Mn1 Pd1 S3 Se1 (Cm), +1.6% uniaxial strain along [010] / SCAN+rVV10 / average volume per atom 19.2 Å³/atom
S2 Ti1 (R3̄m) / r2SCAN+rVV10 / convex hull distance ΔE_hull 10 meV/atom / cohesive energy (E_coh) 5.19 eV per atom / density ρ 3.11 g/cm³ [measured: S2 Ti1 (P-3m1): cohesive energy 4.94 eV per atom (heats of formation), density 3.22 g/cm³ (approximate)]
Co3 Cu2 In1 (C2/m) / PBEsol / electronic density of states near the Fermi level (within about 0.2 eV) 1.372 states/eV per atom / electron spin polarization in an energy window around E_F -78.79 % / maximum local spin moment 1.522 Bohr magnetons
Ga2 I6 Zr1 (R3̄) / r2SCAN+rVV10 / calculated band gap energy E_g of the free-standing monolayer 1.36 eV / calculated minimum vertical band gap of the free-standing layer 1.38 eV / calculated energy gap of an isolated layer including spin–orbit effects 1.32 eV
4H-SiC (P6₃mc), vacancy on the C sublattice complexed with a vacancy on the C sublattice (VC–VC) / r2SCAN / E_b (positive = bound) for V_C²⁺ + V_C²⁺ ⇌ (V_C–V_C)⁴⁺ -1.41 eV / E_b (positive = bound) for V_C¹⁺ + V_C²⁺ ⇌ (V_C–V_C)³⁺ -0.13 eV / E_b (positive = bound) for V_C¹⁺ + V_C¹⁺ ⇌ (V_C–V_C)²⁺ 0.97 eV / E_b (positive = bound) for V_C⁰ + V_C¹⁺ ⇌ (V_C–V_C)¹⁺ 1.57 eV / E_b (positive = bound) for V_C⁰ + V_C⁰ ⇌ (V_C–V_C)⁰ 1.72 eV / E_b (positive = bound) for V_C¹⁻ + V_C⁰ ⇌ (V_C–V_C)¹⁻ 2.02 eV
F6 Hf1 Mg1 (Fm3̄m) / r2SCAN / formation energy from the elements -4.00 eV per atom
theta-Al₂O₃, vacancy on the O sublattice (VO), site 4i at 0.16 0 0.61, in the growth that favours it most / r2SCAN with HSE06 band edges (remark: further charges may be stable) / E_form (E_F at midgap) 1.23 eV
C1 Cu1 N1 Se1 (R3m) / HSE06 / calculated bandgap 3.14 eV
Am1 Mn1 O6 Ra1 Sr1 (F4̄3m) / r2SCAN+U shifted to the HSE06 gap / static refractive index n(0) 2.41 / high-frequency dielectric constant 5.79 / RI at 589 nm 2.67 / direct absorption edge (α = 1 μm⁻¹) 2.70 eV / calculated offset of the absorption onset above the band gap 0.59 eV / direct absorption edge (α = 10 μm⁻¹) 2.79 eV
Hf1 S6 Ti1 (Pm), at 600 K / r2SCAN+rVV10 / median MFP of heat-carrying phonons 23 nm / median speed of heat-carrying phonons 2.7 km/s / median lifetime of heat-carrying phonons 8.3 ps
Ru3 V1 Y2 (P6₃/mmc) / r2SCAN / 4d orbital population per Y atom (occupied states) 2.2 / yttrium 4d band centre (filled states only, Fermi level at zero) -2.09 eV / 3d orbital population per V atom (occupied states) 3.7 / vanadium 3d band centre (filled states only, Fermi level at zero) -2.24 eV / 4d orbital population per Ru atom (occupied states) 7.4 / ruthenium 4d band centre (filled states only, Fermi level at zero) -2.26 eV
F7 Fr3 Mg2 (I4/mmm) / r2SCAN shifted to the HSE06 gap with spin–orbit coupling / static refractive index n(0) 1.59 / high-frequency dielectric constant 2.54 / RI at 589 nm 1.61 / birefringence in the long-wavelength limit 0.001 / birefringence at 589 nm 0.001 / reciprocal dispersive power 74
C3 Mn1 Ti4 (P6₃/mmc), double counting: fixed, bands: r2scan, kelvin: 600 / r2SCAN+DMFT at 600 K with a fixed double counting, paramagnetic / calculated paramagnetic-phase band gap from dynamical mean-field theory 0.0 eV / local magnetic moment at long times in dynamical mean-field theory 3.26 Bohr magnetons / equal-time local moment from DMFT 3.51 Bohr magnetons
Ir1 O6 Y1 Zr1 (P3̄1c) / r2SCAN / effective mass of conduction electrons within the a–b plane 6.7 m_0
Ba3 Ga3 In2 (P6₃/mmc) / r2SCAN / 5d-projected local density of states at the Fermi level per eV per barium atom 0.45 / 5s-projected local density of states at the Fermi level per eV per indium atom 0.025 / 5p-projected local density of states at the Fermi level per eV per indium atom 0.25 / 4s-projected local density of states at the Fermi level per eV per gallium atom 0.031 / 4p-projected local density of states at the Fermi level per eV per gallium atom 0.33
tetragonal zirconia-structured HfO₂(001) covered by Au(001) / r2SCAN+rVV10 with HSE06 band edges / n-SBH 2.30 eV [measured: Au on HfO2: Schottky barrier for electrons 3.7 eV (film, internal photoemission)]
Cl6 Ge1 Mn2 (C2/m), on the lattice of Mn2GeBr6 / rVV10 / total magnetic moment per atom 1.11 μ_B/atom
Ir1 P1 Te1 (Pbca), at 300 K / r2SCAN / size of cubic forces relative to harmonic forces in per cent for classical thermal motion 10 / Γ_4ph as a percentage of Γ_total for heat-carrying phonons 5 / coherence contribution to lattice thermal conductivity in percent 0.00
Sr2NiPt4Ge3 (P-4m2) / r2SCAN / Ni-projected spin moment magnitude from a calculation with spin-orbit coupling 0.67 Bohr magnetons
NiInCr4S8 (F-43m) / r2SCAN / nickel phonon band centre 151 cm-1 / indium phonon band centre 136 cm-1 / chromium phonon band centre 229 cm-1 / sulfur phonon band centre 278 cm-1
Au5 Cu5 In2 (C2/m) / r2SCAN / mean interband ε″ (800–2500 nm) 35
La2 Se4 Sr1 (I4̄2d), holes / HSE06 with spin–orbit coupling / maximum S²σ/τ at 300 K 9.3 ×10¹⁰ W/(m K² s) / maximum S²σ/τ at 600 K 25 ×10¹⁰ W/(m K² s) / maximum S²σ/τ at 900 K 36 ×10¹⁰ W/(m K² s)
C₇H₈MnN₄O₃ (P1̄) / r2SCAN+rVV10 / incompressibility 30 GPa
Mn2 O5 V1 (Pnma) / HSE06 (remark: the magnetic order is undecided) / total magnetic moment per atom 0.12 μ_B/atom
Cl6 Cu1 Pb1 Rb1 (C2) / r2SCAN+rVV10 shifted to the HSE06 gap / calculated offset of the absorption onset above the band gap 0.06 eV / direct absorption edge (α = 10 μm⁻¹) 0.99 eV / 589 nm absorption coefficient due to k-conserving transitions 3.1 per μm / ideal solar cell efficiency η (thickness L = 0.5 μm, direct absorption) 20.0 %
S1 Se1 Sn2 (Pmc2₁) / r2SCAN+rVV10 and r2SCAN / highest thickness-shear piezoelectric coupling K² 2.4 % / largest effective transverse piezoelectric coefficient of a clamped film 0.35 C m⁻² / highest figure of merit for piezoelectric energy harvesting 0.42 GPa
K1 Nb1 O8 P2 (C2/c) / r2SCAN / principal EFG component V_zz at the K site 3.15 ×10²¹ V/m² / EFG asymmetry parameter η at the K site 0.75 / magnitude of C_Q(K) 4.60 MHz / highest K NQR frequency 2.51 MHz / principal EFG component V_zz at the Nb site 4.27 ×10²¹ V/m² / EFG asymmetry parameter η at the Nb site 0.63
Ba2 Rh3 (P3̄m1) / r2SCAN+rVV10 / 5p orbital population per Ba atom (occupied states) 6.0 / barium 5p band centre (filled states only, Fermi level at zero) -13.87 eV / 4d orbital population per Rh atom (occupied states) 8.4 / rhodium 4d band centre (filled states only, Fermi level at zero) -2.35 eV
C1 O2 (P4₂/mnm), at 1.5 GPa / rVV10 (remark: without LO-TO splitting) / highest phonon wavenumber at q = 0 (without LO–TO splitting) 2278 cm-1 [measured: C1 O2 (alpha-C1 O2 (cubic), Pa-3): highest zone-centre phonon 2344 cm⁻¹ (film, 65 K, infrared transmission spectroscopy)]
IrSi (P213) / r2SCAN / formation energy from the elements -0.60 eV per atom [measured: IrSi (Pnma): formation enthalpy -129 kJ/mol]
Cu1 Ga6 Ni1 (Cmmm) / r2SCAN / magnitude of C_Q(Cu) 8.14 MHz / highest Cu NQR frequency 4.18 MHz
Ga2SSe2 (Imm2) / PET-OMat-S (machine-learned potential) / lowest ω_opt(Γ) (< 0 if imaginary) 82.04 cm-1